Compound; Space group; System; Theory; Volume [Å³ per atom]; observed
TlY(SeO4)2; C2/m; -; r2SCAN; 18; -
TiWGe; P4/nmm; -; HSE06; 15; -
Mo6RuNi; Pm-3; -; HSE06; 15; -
ErPdGa; Pnma; -; MACE-MPA-0 (machine-learned potential); 19; -
BaAuP; Cmcm; -; r2SCAN+rVV10; 27; -
Tl2In3I5; C2/m; -; r2SCAN+rVV10; 41; -
Zr3Cu; P4/mmm; -; r2SCAN; 20; -
CoSiN2; I-42d; -; HSE06+D3; 10; -
ScV3B8; P6/mmm; -; r2SCAN; 8; -
Ra3U2N6; I4/mmm; -; r2SCAN; 20; -
NbFePt2; P4/mmm; -; PET-OMat-S (machine-learned potential); 15; -
Ba3Sn2S7; P21/c; -; r2SCAN+rVV10; 29; volume 28.70 Å³/atom (diffraction)
rock-salt ScSe; -; (001) in-plane biaxial strain of +1%; LDA; 19; unstrained ScSe (Fm-3m): volume 20.09 Å³/atom (diffraction)
TiPt2Al2; Pmmn; -; r2SCAN; 17; -
Mg2SiO4; P-3m1; +1% biaxial strain in the (0001) plane; PBEsol; 11; unstrained Mg2SiO4 (Pnma): volume 10.37 Å³/atom (295 K, diffraction)
Cs2CoU3O12; R-3m; -; r2SCAN+U; 17; -